Compound; Symmetry; Case; Functional; Remark; Result; observed
NaCl-type SnSe; -; -; r²SCAN+rVV10; -; magnetic moment per atom 0.0 μ_B/atom; -
Sc2C; Pnnm; -; MACE-MPA-0 (machine-learned potential); doubtful; formation energy -0.4 eV/atom; -
Zn13Nb; C2/m; -; DFT (r2SCAN); -; "ε_2^inter(0.5 eV) 74; ε_2^inter(0.75 eV) 60; ε_2^inter(1 eV) 47; ε_2^inter(1.25 eV) 46; ε_2^inter(1.5 eV) 39; ε_2^inter(2 eV) 32"; -
Ag2CuN4O12; P-1; neutral Ag vacancy defect, under Ag-rich conditions, 2i site with fractional coordinates 0.06, 0.8, 0.53; DFT (r2SCAN); -; "ΔE_f without atomic relaxation 1.47 eV; ΔM_net -1 μB"; -
zinc-blende GeSi; F-43m; -; HSE06 + spin-orbit coupling; -; "equilibrium electron-hole pair density of the undoped crystal at 600 K 2.5e+15 per cm³; equilibrium electron-hole pair density of the undoped crystal at 900 K 1.4e+17 per cm³"; -
Ni2YB2C; I4/mmm; -; r²SCANh; -; θ_D 543 K; Debye temperature 490 K (calorimetric, specific heat)
RhScLa2O6; P21/c; at a temperature of 600 K; DFT (r2SCAN); -; "κ_L ∥ a (within one 100 nm grain) 2.0 W/(m K); b-axis lattice thermal conductivity of a single 100 nm grain 2.0 W/(m K); c-axis lattice thermal conductivity of a single 100 nm grain 2.0 W/(m K)"; -
Mo2BaK2O8; R-3m; n-type carriers; r²SCAN + spin-orbit coupling; -; "absolute Seebeck coefficient S(T = 900 K) at doping level N = 1e+18 cm⁻³ -838 uV/K; absolute Seebeck coefficient S(T = 900 K) at doping level N = 1e+19 cm⁻³ -640 uV/K; absolute Seebeck coefficient S(T = 900 K) at doping level N = 1e+20 cm⁻³ -441 uV/K; absolute Seebeck coefficient S(T = 900 K) at doping level N = 1e+21 cm⁻³ -245 uV/K"; -
Co2MnMg; P4/mmm; (001) biaxial strain, ε = -2.25%; DFT (r2SCAN); -; "mean density of states in a window of roughly ±0.2 eV centred on E_F 0.766 states/eV per atom; mean Fermi velocity ⟨v_F⟩ 2.602 10⁵ m/s; spin polarization around the Fermi energy 7.58 %; maximum spin magnetic moment on a single atom 2.531 μB; energy relative to the unstrained structure 9.329 meV/atom; average in-plane stress (tensile positive) -5.379 GPa"; -
Co2Fe2SrBaP4; C222; periodic 1/1 multilayer; HSE03; -; mean density of states in a window of roughly ±0.4 eV centred on E_F 0.286 states/eV per atom; -
Nd5As2O10Cl; C2/m; -; r²SCAN+rVV10; -; average volume per atom 16 A^3/atom; -
As2Se3; -; ultrathin sheet, under an in-plane biaxial strain of -1.2%; MACE-MPA-0 (machine-learned potential); -; minimum optical phonon frequency ω_min at the Γ point (imaginary modes negative) 36.90 1/cm; -
CdPSe3/ZrNI bilayer; -; -; r²SCAN+rVV10; -; "binding energy E_b 13.56 meV/Å²; interface spacing 3.672 Å; interface dipole potential step 0.018 eV"; -
Ta2EuRaO7; Immm; -; DFT (r2SCAN); -; "Ta–O nearest-neighbor distance 1.86 Å; Eu–O nearest-neighbor distance 2.54 Å; Ra–O nearest-neighbor distance 2.76 Å"; -
RuFeCaAs2; I-4m2; -; DFT (r2SCAN); -; "EFG tensor eigenvalue V_zz for Ca -0.99 ×10²¹ V/m²; asymmetry parameter η of the Ca EFG tensor 0.14; modulus of the calcium nuclear quadrupole coupling e²Qq/h 0.974 MHz; highest NQR transition frequency for Ca 0.208 MHz; EFG tensor eigenvalue V_zz for Fe 2.12 ×10²¹ V/m²; asymmetry parameter η of the Fe EFG tensor 0.08"; -
CuYRbCl5; C2/c; -; r²SCAN+rVV10; -; average electron effective mass 1.10 mₑ; -
ZnMg2Si (010); Amm2; film thickness 11.7 Å; DFT (r2SCAN); -; computed E_g 0.0 eV; -
Al4ThC4; I4/m; -; DFT (r2SCAN); -; "EFG tensor eigenvalue V_zz for Th 8.05 ×10²¹ V/m²; asymmetry parameter η of the Th EFG tensor 0.00; modulus of the thorium nuclear quadrupole coupling e²Qq/h 605 MHz; highest NQR transition frequency for Th 182 MHz; EFG tensor eigenvalue V_zz for Al 3.09 ×10²¹ V/m²; asymmetry parameter η of the Al EFG tensor 0.51"; -
PtCaTeO6; P312; at a temperature of 600 K; DFT (r2SCAN); -; "cutoff frequency for 50% of the phonon heat transport in 100 nm grains 103 1/cm; cutoff frequency for 90% of the phonon heat transport in 100 nm grains 200 1/cm"; -
cubic Cu(100)/cubic TbAs(100) junction; -; -; r²SCAN+rVV10; -; "W_sep 1.96 J/m²; shortest nearest-neighbour distance across the interface 2.50 Å; contact potential difference 0.591 eV"; -
HgTl2GeTe4; I-42m; hole transport; HSE06 + spin-orbit coupling; -; "max. power factor/τ (Seebeck magnitude ≥ 100 μV/K, T = 600 K) 8.4 ×10¹⁰ W/(m K² s); max. power factor/τ (Seebeck magnitude ≥ 100 μV/K, T = 900 K) 17 ×10¹⁰ W/(m K² s)"; -
Hf4MgTe8; R-3m; -; r²SCAN+rVV10; -; "average Bader volume of Mg 6.6 Å^3; average Bader volume of Hf 15.1 Å^3; average Bader volume of Te 39.5 Å^3"; -
TlBe2Zr2; Cmmm; -; DFT (r2SCAN); -; "average Bader volume of Zr 16.4 Å^3; average Bader volume of Be 8.1 Å^3; average Bader volume of Tl 29.8 Å^3"; -
In2Ga2AsP2Sb; P2; at 1 GPa; hybrid DFT (HSE06); -; computed E_g 0.7 eV; -